Values from experiment

- YP (Fm-3m, Z = 4, diffraction): unit-cell volume (experimental) 180.6 Å³, or 22.57 Å³ per atom
- Ba2Ge4Pd5 (Cmce, 44 atoms per cell, 173 K, diffraction): unit-cell volume (experimental) 910.4 Å³, or 20.69 Å³ per atom
- LiGe (high-pressure phase, I41/amd, Z = 12, powder): unit-cell volume (experimental) 382.4 Å³, or 15.93 Å³ per atom
- Re (P63/mmc, 2 atoms per cell, single crystal, 293 K, X-ray diffraction): unit-cell volume (experimental) 29.43 Å³, or 14.72 Å³ per atom
- Mg3NF3 (Pm-3m, 7 atoms per cell, diffraction): unit-cell volume (experimental) 74.94 Å³, or 10.71 Å³ per atom
- NaTbO2 (α-LiFeO2 type, I41/amd, 16 atoms per cell): unit-cell volume (experimental) 222.5 Å³, or 13.91 Å³ per atom
- AsI3 (R-3, hexagonal axes, 24 atoms per cell): unit-cell volume (experimental) 957.6 Å³, or 39.90 Å³ per atom